First-principles data

Formula, Symmetry, Case, Method, Result, lab value
WV2Ru, #225, -, PBEsol, volume 14 Å³ per atom, -
TlCoMn3O8, #8, -, r2SCAN+rVV10, density 6.89 g/cm³; energy above competing phases -33 meV/atom; cohesive energy 4.96 eV/atom, -
anti-CdCl2-type cesium oxide, -, -3.6% biaxial strain parallel to (0001), MS2, "hole mass (harmonic mean over directions) 2.534 m_e; energy relative to the unstrained cell 8.668 meV/atom; mean in-plane stress, positive in tension -1.138 GPa", -
CdCl2, R-3m, "+2.4% uniaxial strain along [11-20], other dimensions held", HSE06@PBE, calculated smallest direct gap 4.805 eV, "unstrained CdCl2 (R-3m): band gap 6.4 eV (single crystal, near-normal-incidence reflectance)"
LaCo4B4, #86, -, "r2SCAN, at 300 K with vibrations", volume at 300 K with vibrations by r2SCAN 10.63 Å³ per atom, -
KRuCl6, #216, -, r2SCAN+rVV10, energy of formation -1.1 eV per atom, -
Hf2Co17, #166, -, r2SCAN, density 9.94 g/cm³; cohesive energy 4.97 eV/atom; states at Fermi level 0.70 per eV per atom, -
AlSiTe3, #162, temperature: 300, Boltzmann equation in r2SCAN+rVV10, "mean lattice thermal conductivity at 300 K by the Boltzmann equation in r2SCAN 4.71 W/(m K); lattice thermal conductivity in its worst direction at 300 K by the Boltzmann equation in r2SCAN 1.13 W/(m K); ratio of the lattice thermal conductivity in r2SCAN with dispersion forces at 300 K in the best direction to that in the worst 5.8; mean width of the phonons, as a share of their frequency, in r2SCAN with dispersion forces at 300 K 2.0 %; share of the lattice thermal conductivity that is tunnelling between modes at 300 K by the Boltzmann equation in r2SCAN 3 %", -
IrTeI, #11, -, r2SCAN+D4, net moment 0.0 μB per atom, -
YScGa2N4, #99, -, HSEsol, calculated band gap 1.5 eV, -
C14 CrBe2, -, -, r2SCAN, density 4.09 g/cm³; cohesive energy 3.96 eV/atom, density 4.245 g/cm³ (X-ray density)
cubic strontium fluoride (110), -, 16.3 Å thick layer, PBEsol, surface energy 0.6 J/m², "SrF2 (fluorite, Fm-3m): surface energy 0.356 J/m² (controlled cleavage)"
CaZn2As2, #164, -, PBEsol, mean electron mass 0.20 electron masses, -
W2Ta, #139, -, PET-MAD-S 1.6 (machine-learned potential), volume 17 Å³ per atom, -
YThFe4Ge4, #123, "double counting: fixed, kelvin: 600", PBEsol+DMFT at 600 K with a fixed double counting, "magnetic ions' share of the states at the poorer edge of the gap by DMFT, taken as 0 if there is no gap or a wide band sets it 0.0 %", -
NaLi2As, #119, -, r2SCAN, density 2.78 g/cm³; energy above competing phases 53 meV/atom; cohesive energy 2.46 eV/atom, -
EuYClF4, #129, -, "r2SCAN+U, with Eu²⁺ and U = 5 eV", position of the lowest empty 4f level by r2SCAN+U 13.7 eV; position of the highest filled 4f level by r2SCAN+U 3.0 eV, -
zinc oxide (ZnO), -, -2.25% biaxial strain parallel to (0001), PBEsol, lattice constant a 3.159 Å; lattice constant c 5.333 Å; density 5.865 g/cm³; mean distance to the nearest neighbour 1.956 Å; shortest distance from O to its first shell of neighbours 1.956 Å; longest distance from O to its first shell of neighbours 1.958 Å, "unstrained ZnO (P63mc): a = 3.25, c = 5.2 Å; unstrained ZnO (zincite, P63mc): density 5.68 g/cm³ (from specific gravity)"
CaPoO3, #161, -, HSE06, energy of formation -1.8 eV per atom, -
LiHS, P4/nmm, -, r2SCAN, calculated band gap 3.4 eV, -
NaPd4S8, P-1, no spin, r2SCAN, volume 23 Å³ per atom, -
lithium arsenide (Li3As), #194, lattice parameters set to Li3P values, PBE, hole mass (harmonic mean over directions) 0.529 m_e, -
Ti3GeN2, #160, -, r2SCAN, energy of formation -1.5 eV per atom, -
molybdenum trioxide (MoO3), #161, -, G0W0 with the Bethe-Salpeter equation (from r2SCAN), energy of the lowest direct exciton by G0W0 and the Bethe-Salpeter equation 3.49 eV; calculated binding energy of the exciton that the optical gap counts 0.68 eV, -